First-principles data

## KHg2(SO3)Cl3 (Cmc21)
HSE06 results
theoretical least direct gap: 4.11 eV
theoretical band gap with spin-orbit coupling: 3.92 eV
theoretical least direct gap with spin-orbit coupling: 4.12 eV

## sulfurous anhydride (Aea2, orthorhombic)
HSE06 results
theoretical least direct gap: 4.87 eV

## ordered Mg₀.₅Cd₀.₅O (Cm, monoclinic)
HSE06 results
theoretical least direct gap: 2.42 eV
theoretical band gap with spin-orbit coupling: 2.42 eV

## ZnC₂O₄·2H₂O (C2/c, monoclinic)
HSE06 results
theoretical least direct gap: 5.09 eV

## 9R-barium metasilicate
HSE06 results
theoretical least direct gap: 5.59 eV

## C₁₂H₁₂BIN₈Pb (P1̄, triclinic)
HSE06 results
theoretical least direct gap: 4.57 eV
theoretical band gap with spin-orbit coupling: 3.97 eV
theoretical least direct gap with spin-orbit coupling: 4.00 eV

## LuInI₆ (C2, monoclinic)
HSE06 results
theoretical least direct gap: 2.55 eV
theoretical band gap with spin-orbit coupling: 2.08 eV
theoretical least direct gap with spin-orbit coupling: 2.21 eV

## BaCa2Ti2O7 (I4/mmm)
HSE06 results
theoretical least direct gap: 3.54 eV
theoretical band gap with spin-orbit coupling: 3.25 eV

## BeInVF₆ (P1, triclinic)
HSE06 results
theoretical least direct gap: 2.99 eV

## NiFeHfO5 (P21/c)
r2SCAN+U results
theoretical least direct gap: 1.18 eV

## BGSe (Pc, monoclinic), r2SCAN+rVV10 optimized structure
HISS results
theoretical least direct gap: 3.00 eV
experimental value: band gap = 2.73 eV

## RaBAsO₅ (P3₁21, trigonal)
r2SCAN results
theoretical least direct gap: 4.49 eV
theoretical band gap with spin-orbit coupling: 4.49 eV

## LiVN₂ (Pna2₁, orthorhombic)
HSE06 results
theoretical least direct gap: 2.69 eV
theoretical band gap with spin-orbit coupling: 2.28 eV

## SrCa₂O₃ (P3̄m1, trigonal)
r2SCAN results
theoretical least direct gap: 4.23 eV

## K₃ScSi₂O₇ (P6₃/mmc, hexagonal)
GW (G0W0 from r2SCAN) results
theoretical least direct gap: 6.39 eV
quasiparticle weight at valence top: 0.79
quasiparticle weight at conduction bottom: 0.87

## Zn₂CrWO₆ (P2₁/c, monoclinic)
HSE06 results
theoretical least direct gap: 1.36 eV

## TmAcW₂N₆ (C2/c, monoclinic)
HSE06 results
remark: 4f levels left out
theoretical least direct gap: 3.45 eV
theoretical band gap with spin-orbit coupling: 3.22 eV
theoretical least direct gap with spin-orbit coupling: 3.40 eV

## EuSn₃I₈ (R3̄m, rhombohedral)
HSE06 results
theoretical least direct gap: 2.15 eV

## BaAg2Se2 (I41/amd)
HSE06 results
theoretical least direct gap: 2.83 eV
theoretical band gap with spin-orbit coupling: 2.72 eV

## YScAl₂O₆ (Pmn2₁, orthorhombic)
HSE06 results
theoretical least direct gap: 6.81 eV

## Mn4SiO4(TeO3)Cl2 (P21/m)
HSE06 results
theoretical least direct gap: 3.75 eV
theoretical band gap with spin-orbit coupling: 3.71 eV

## potassium neodymium tetraphosphate (P2₁, monoclinic)
HSE06 results
remark: 4f levels left out
theoretical least direct gap: 7.42 eV

## La₂CoHfO₆ (P2₁/c, monoclinic)
r2SCAN+U results
theoretical least direct gap: 3.52 eV
theoretical band gap with spin-orbit coupling: 3.46 eV

## ordered CuI₀.₅Br₁.₅ (Pm, monoclinic)
HSE06 results
theoretical least direct gap: 1.28 eV